r2SCAN run on BaCuTe2O7 [Ama2, no. 40] finished: site-averaged Cu spin moment (incl. induced contributions) = 1 Bohr magnetons
HSE06 with spin–orbit coupling run on ZnAl2Se2S2 [C2, no. 5], holes finished: thermopower S with 1e+18 carriers/cm³ at 300 K = 633 μV K⁻¹, thermopower S with 1e+19 carriers/cm³ at 300 K = 436 μV K⁻¹, thermopower S with 1e+20 carriers/cm³ at 300 K = 249 μV K⁻¹, thermopower S with 1e+21 carriers/cm³ at 300 K = 84 μV K⁻¹
HSE06 run on Cu3VTe3Se [R3m] finished: calculated direct band gap = 1.47 eV, calculated band gap in the presence of spin-orbit coupling = 1.04 eV, calculated minimum direct band gap with spin-orbit coupling = 1.47 eV
r2SCAN run on Ag2Ir2O5 [P2/m, no. 10] finished: density = 10.53 g cm⁻³, decomposition energy (negative if stable) = 22 meV/atom, cohesion energy = 4.46 eV atom⁻¹, N(EF) = 0.44 per eV per atom
r2SCAN+U run on NixMg1−xO (x = 0.5) [Fm-3m, no. 225], random alloy finished: mean Ni–O NN distance = 2.10 Å, mean Mg–O NN distance = 2.09 Å
r2SCAN+U run on AmTiSi3O9 [P-6c2] finished: Vzz at the Ti nucleus = -1.99 ×10²¹ V/m², Ti-site field-gradient asymmetry parameter = 0.00, Ti quadrupolar coupling magnitude = 11.9 MHz, highest nuclear quadrupole resonance frequency of titanium = 2.55 MHz, Vzz at the Si nucleus = 2.55 ×10²¹ V/m², Si-site field-gradient asymmetry parameter = 0.67
r2SCAN+rVV10 run on P2/c LuTaO4(010)/P-3m1 La2O3(0001) interface finished: work of separation W_sep = 1.26 J/m^2, minimum interfacial distance = 2.15 Å, interface dipole (ID) = 1.03 eV
r2SCAN run on rocksalt ScSe [Fm-3m, no. 225] finished: volume per atom = 20.4 A^3/atom [experiment: volume 20.09 Å³/atom (diffraction)]
r2SCAN with HSE06 band edges run on BiSnSbO6 [P-31c], Sn on Bi's site, in the growth that favours it most (remark: further charges may be stable) finished: ΔHf (EF = E_VBM + Eg/2) = 1.60 eV
r2SCAN+U run on Ni2FeNbO6 [R3, no. 146] finished: nickel phonon band centre = 220 cm-1, iron phonon band centre = 244 cm-1, niobium phonon band centre = 239 cm-1, oxygen phonon band centre = 441 cm-1
r2SCAN+D4 run on SrZn2O3 [Immm, no. 71] (remark: doubtful: it includes the strain energy of another functional's geometry) finished: enthalpy of formation = -2.13 eV atom⁻¹
r2SCAN run on V2W3Cr4 [P-3m1, no. 164] finished: elastic tensor component C11 = 336 GPa, elastic tensor component C12 = 103 GPa, elastic tensor component C13 = 136 GPa, elastic tensor component C33 = 289 GPa, elastic tensor component C44 = 130 GPa, elastic tensor component C14 = -28.3 GPa
r2SCAN run on WMoRhPt [Pmmm, no. 47] finished: B0 = 307 GPa
r2SCAN+rVV10 run on Cs3LiPu2S6 [C2/m, no. 12] finished: Pu-site μ_spin magnitude (incl. SOC) = 3.82 Bohr magnetons, total spin moment M_spin with spin–orbit coupling (SOC) = 7.72 μB per formula unit
r2SCAN+rVV10 run on a-In0.37Hf0.25Ga0.2Zn0.18Ox (remark: a learned potential made the glass) finished: specific heat capacity in the harmonic approximation at 500 K = 0.416 J/g·K, specific heat capacity in the harmonic approximation at 600 K = 0.428 J/g·K
r2SCAN run on beta-MoO3 finished: E_above_hull = 0.0 meV/atom, cohesion energy = 5.61 eV atom⁻¹, density = 4.39 g cm⁻³ [experiment: MoO3 (molybdite, orthorhombic, Pnma): density 4.692 g/cm³ (294 K); MoO3 (rhombic, Pnma): cohesive energy 5.5367 eV per atom (0 K)]
PET-MAD-S 1.6 (machine-learned potential) run on NaCd2GaSe3S [Cm, no. 8] finished: enthalpy of formation = -0.91 eV atom⁻¹
r2SCAN with HSE06 band edges run on Y2SiO5 [P21/c], Cl on O's site, site 4e at 0.11 0.12 0.94, in the growth that favours it most (remark: further charges may be stable) finished: charge-state +1 formation energy (EF at the VB maximum) = -1.93 eV, charge-state 0 formation energy (EF at the VB maximum) = 3.60 eV, charge-state -1 formation energy (EF at the VB maximum) = 9.48 eV
r2SCAN run on MnPd14Au [P4/mmm, no. 123] finished: d ln M/d ln V = 0.75, bulk modulus of elasticity = 176 GPa
PBEsol run on Ta2W3 [I4/mmm, no. 139] finished: enthalpy of formation = -0.11 eV atom⁻¹
PBEsol run on cubic MgO2, biaxially strained by -1.5% in the (001) plane, cell otherwise fixed finished: E_strained − E_unstrained = 5.218 meV/atom, mean in-plane stress σ∥ (positive = tensile) = -5.482 GPa
SevenNet-0 (machine-learned potential) run on Mn4HgO5 [I4/m] finished: volume per atom = 12.3 A^3/atom
r2SCAN run on InBi [P4/nmm, no. 129], uniaxial [110] strain of -2% finished: volume per atom = 31.5 A^3/atom [experiment: unstrained InBi (P4/nmm): volume 29.88 Å³/atom (diffraction)]
r2SCAN run on TiVSi [Pnma, no. 62] finished: reflectance trough wavelength = 450 nm, reflectance at the local minimum of the reflection spectrum = 49 %
r2SCAN run on ScNb6Sn6 [P6/mmm, no. 191] finished: elastic tensor component C11 = 241 GPa, elastic tensor component C12 = 85.3 GPa, elastic tensor component C13 = 56.0 GPa, elastic tensor component C33 = 222 GPa, elastic tensor component C44 = 71.9 GPa
r2SCAN run on A15 V3Au [Pm-3n, no. 223], T/K = 600 (remark: metallic, and in good metals electrons carry most of the heat; the lattice part leaves out scattering by electrons, so may be too high) finished: lattice thermal conductivity (kL) = 13 W/mK, κL (isotopically pure) = 13 W/mK, lattice thermal conductivity at a grain size of 100 nm = 8.5 W/mK, lattice thermal diffusivity αL = 4.5 mm²/s, volumetric specific heat at constant volume = 2.79 MJ/(m³ K), anharmonic linewidth/frequency (heat-capacity-weighted, %) = 0.56
HSE06 run on AuScO2 [P6_3/mmc, no. 194] finished: net magnetic moment μ = 0.00 Bohr magnetons per atom
r2SCAN run on NbVMo3 [Cmcm, no. 63] finished: Nb-4d N(EF) per eV per Nb atom = 0.46, V-3d N(EF) per eV per V atom = 0.52, Mo-4d N(EF) per eV per Mo atom = 0.44
r2SCAN with HSE06 band edges run on PtF4 [Fdd2, no. 43], H_i center finished: no. of unpaired electrons for defect charge +1 = 0.00, no. of unpaired electrons for defect charge 0 = 1
HSE06 run on Ir3Rh3Al2 [Pmmm, no. 47] finished: DOS within ~0.2 eV of EF = 0.598 states/eV per atom
HSE06 run on MgCd3SeTe3 [Pmm2, no. 25] finished: calculated energy band gap = 1.74 eV
r2SCAN with spin–orbit coupling run on MnIr2Pt [P4/mmm, no. 123] finished: orbital moment of Ir for c-axis magnetisation = -0.037 Bohr magnetons, Ir orbital moment for magnetization along the a axis = -0.044 Bohr magnetons